We ran HISS on Mo4W5 (space group I4/mmm) and found that its D(E) averaged from about 0.2 eV below to about 0.2 eV above E_F is 0.316 states/eV per atom.
When In5AgLa (space group P4/mmm) ((001) plane strained biaxially by -2.25%, remaining dimensions unchanged) is calculated with HSE06 (remark: doubtful), the D(E) averaged from about 0.2 eV below to about 0.2 eV above E_F is 0.327 states/eV per atom.
We ran HSE12s on ZrTaZn4 (space group F-43m) and found that its D(E) averaged from about 0.2 eV below to about 0.2 eV above E_F is 0.757 states/eV per atom.
When Al5Ag3 (space group Cm) is calculated with r2SCAN+D3(BJ)-ATM+SOC, the D(E) averaged from about 0.2 eV below to about 0.2 eV above E_F is 0.239 states/eV per atom.
We ran HSE06 on Al2CuCo (space group I4/mmm) and found that its D(E) averaged from about 0.2 eV below to about 0.2 eV above E_F is 0.311 states/eV per atom.
When Nb2Se3 (space group P21/m) (+4.5% shear strain between [001] and [010]) is calculated with GFN1-xTB (tight binding), the D(E) averaged from about 0.2 eV below to about 0.2 eV above E_F is 0.991 states/eV per atom, the elastic strain energy is 3.914 meV per atom and the shear stress component is 1.528 GPa.
When RhRuLaAs2 (space group I-4m2) (lattice parameters set to CaRuRhAs2 values) is calculated with PBEsol, the D(E) averaged from about 0.2 eV below to about 0.2 eV above E_F is 0.568 states/eV per atom, the Drude plasma energy ħω_p averaged over directions is 3.837 eV, the intraband plasma frequency ω_p (E ∥ ab) is 3.292 eV, the c-axis Drude plasma frequency is 4.743 eV, the bulk resistivity × MFP, directional mean is 14.50 10⁻¹⁶ Ω m² and the resistivity–mean free path product in the basal plane is 16.91 10⁻¹⁶ Ω m².
We ran WC on CsCl-type RuV (uniaxial strain ∥ [111]: -1.2%) and found that its D(E) averaged from about 0.2 eV below to about 0.2 eV above E_F is 1.650 states/eV per atom and its ⟨v_F⟩ is 3.034 10⁵ m/s.
When InMg2N (space group R-3m) is calculated with PBEsol, the D(E) averaged from about 0.2 eV below to about 0.2 eV above E_F is 0.260 states/eV per atom, the ⟨v_F⟩ is 6.046 10⁵ m/s, the polycrystalline shear modulus in the Voigt-Reuss-Hill approximation is 33.94 GPa, the polycrystalline Young's modulus (Hill) is 86.63 GPa, the elastic constant C11 is 171.6 GPa and the elastic constant C12 is 45.10 GPa.
When MnLaSi (space group P4/nmm) is calculated with PBEsol+SOC, the D(E) averaged from about 0.2 eV below to about 0.2 eV above E_F is 0.792 states/eV per atom, the maximum atom-resolved spin moment is 1.831 μB and the largest orbital moment magnitude on any atom is 0.020 μB. As measured, MnLaSi (P4/nmm) has an ordered moment of 3.27 μB (powder, for Mn, 1.4 K, neutron diffraction).
When TlAu5 (space group Cmmm) is calculated with LDA, the D(E) averaged from about 0.2 eV below to about 0.2 eV above E_F is 0.300 states/eV per atom.
When SnAu2Li (space group Fm-3m) is calculated with PBEsol, the D(E) averaged from about 0.2 eV below to about 0.2 eV above E_F is 0.285 states/eV per atom, the Drude plasma energy ħω_p averaged over directions is 6.846 eV and the bulk resistivity × MFP, directional mean is 11.24 10⁻¹⁶ Ω m².
We ran optB88-vdW on GaAlZn2Au4La2 (space group C222) (remark: doubtful: the k-mesh, or the interpolation on it, may be too coarse) and found that its D(E) averaged from about 0.2 eV below to about 0.2 eV above E_F is 0.662 states/eV per atom.
We ran r²SCAN on ZnCuIr2 (space group P4mm) (uniaxial strain ∥ [100]: -1.5%) and found that its D(E) averaged from about 0.2 eV below to about 0.2 eV above E_F is 0.639 states/eV per atom, its ⟨v_F⟩ is 3.888 10⁵ m/s, its elastic strain energy is 2.619 meV per atom and its uniaxial stress (tension positive) is -4.621 GPa.
When Al2CuNi (space group Fm-3m) is calculated with HSE06, the D(E) averaged from about 0.2 eV below to about 0.2 eV above E_F is 0.177 states/eV per atom, the ⟨v_F⟩ is 13.29 10⁵ m/s, the polycrystalline shear modulus in the Voigt-Reuss-Hill approximation is 68.83 GPa, the polycrystalline Young's modulus (Hill) is 178.8 GPa, the elastic constant C11 is 190.4 GPa and the elastic constant C12 is 127.1 GPa.
We ran PBEsol on L12 AlNi3 (biaxially strained by +1% in the (001) plane) and found that its D(E) averaged from about 0.2 eV below to about 0.2 eV above E_F is 0.906 states/eV per atom, its ⟨v_F⟩ is 2.365 10⁵ m/s, its spin polarisation in the vicinity of the Fermi level is -37.94 %, its maximum atom-resolved spin moment is 0.258 μB, its elastic strain energy is 1.516 meV per atom and its average in-plane normal stress (+ tensile, − compressive) is 2.082 GPa. In experiments on unstrained AlNi3 (cubic Cu3Au type (L1_2), Pm-3m), the ordered moment is 0.075 μB (for Ni, magnetisation).
We ran WC on AlGa2In (space group P4/mmm) and found that its D(E) averaged from about 0.2 eV below to about 0.2 eV above E_F is 0.431 states/eV per atom.
When VReSe4 (space group Cm) is calculated with r2SCAN+D3(BJ), the D(E) averaged from about 0.2 eV below to about 0.2 eV above E_F is 0.281 states/eV per atom.
When Ni2PtRu3(100) (space group Pmma) (3.7 Å thin film) is calculated with SOGGA (remark: doubtful), the D(E) averaged from about 0.2 eV below to about 0.2 eV above E_F is 1.616 states/eV per atom.
When MnPb2O3 (space group Immm) is calculated with rMS-RPBEl (remark: not the ground state), the D(E) averaged from about 0.2 eV below to about 0.2 eV above E_F is 0.181 states/eV per atom, the spin polarisation in the vicinity of the Fermi level is 13.10 % and the maximum atom-resolved spin moment is 3.371 μB.
We ran MS0 on InAu3 (space group Pmmn) (biaxially strained by +1.5% in the (001) plane) and found that its D(E) averaged from about 0.2 eV below to about 0.2 eV above E_F is 0.312 states/eV per atom and its average in-plane normal stress (+ tensile, − compressive) is 1.507 GPa.
We ran vdW-DF on Ru2Zr2La (space group I4/mmm) (remark: doubtful) and found that its D(E) averaged from about 0.2 eV below to about 0.2 eV above E_F is 0.955 states/eV per atom.
We ran PBEsol on NiPd3Co2(11-20) (space group P3m1) (3.9 Å thin film) and found that its D(E) averaged from about 0.2 eV below to about 0.2 eV above E_F is 1.458 states/eV per atom, its spin polarisation in the vicinity of the Fermi level is -58.41 % and its maximum atom-resolved spin moment is 2.024 μB.
We ran r2SCAN+rVV10 on NiVC (space group P-62m) and found that its D(E) averaged from about 0.2 eV below to about 0.2 eV above E_F is 0.555 states/eV per atom, its spin polarisation in the vicinity of the Fermi level is 33.52 % and its maximum atom-resolved spin moment is 0.413 μB.